Computed values

[r2SCAN+D3(BJ)-ATM] rhombohedral KAuF6 (space group R-3, no. 148): hole mass (harmonic mean over directions) = 3.897 m_e
[DFT-r2SCAN] monoclinic Li2Eu5O8 (space group C2/m, no. 12): elastic constant (C44) = 32.4 GPa, elastic constant (C55) = 80.4 GPa, elastic constant (C66) = 55.9 GPa, elastic constant (C15) = -24.9 GPa, elastic constant (C25) = -10.1 GPa, elastic constant (C35) = 12.7 GPa
[DFT-r2SCAN] beta-Si3N4 (space group P63/m), B on Si's site next to Mg on Si's site (remark: the host may rearrange around B_Si–Mg_Si(+1)): transition level above valence band (+1/0) = -0.29 eV
[DFT-r2SCAN] tetragonal Cs2In7Bi (space group P-4m2, no. 115): colour CIELAB (L*) = 78, colour CIELAB (a*) = 4, colour CIELAB (b*) = 4, colour CIELAB (C*) = 5
[DFT-HSE06] rhombohedral TlNdS2 (space group R-3m, no. 166), S_i center (remark: further charges may be stable; 4f levels left out): transition level above valence band (0/-2) = 1.26 eV, transition level below conduction band (0/-2) = 0.90 eV
[DFT-r2SCAN] IrGa (space group C2/m): resistivity times mean free path along worst axis = 36.6 ×10⁻¹⁶ Ω m²
[r2SCAN+rVV10] triclinic Rb2LiNbS4 (space group P-1, no. 2): volume = 27.8 Å³ per atom; vs expt.: volume 27.91 Å³/atom (diffraction)
[r2SCAN with HSE06 band edges] orthorhombic ZrO2 (space group Pca21, no. 29), Ni_Zr center, under the most favorable growth conditions for the defect (remark: further charges may be stable): formation energy with Fermi level in mid gap = 0.68 eV
[r2SCAN+rVV10] triclinic Y3HfO(OH)11 (space group P1, no. 1): volume = 8.4 Å³ per atom
[DFT-r2SCAN] cubic Ce3Pd20Ge6 (space group Fm-3m, no. 225): mean Bader basin volume (Ce) = 19.0 Å³, mean Bader basin volume (Pd) = 17.8 Å³, mean Bader basin volume (Ge) = 12.4 Å³
[DFT-r2SCAN] Ta2Cr3Fe (space group R-3m): magnetic moment = 0.56 μB per atom
[HSE06 with spin–orbit coupling] orthorhombic BaYCuTe3 (space group Cmcm, no. 63), hole transport: Seebeck coefficient at 600 K (doping 1e+18 per cm³) = 492 μV/K, Seebeck coefficient at 600 K (doping 1e+19 per cm³) = 301 μV/K, Seebeck coefficient at 600 K (doping 1e+20 per cm³) = 148 μV/K, Seebeck coefficient at 600 K (doping 1e+21 per cm³) = 40 μV/K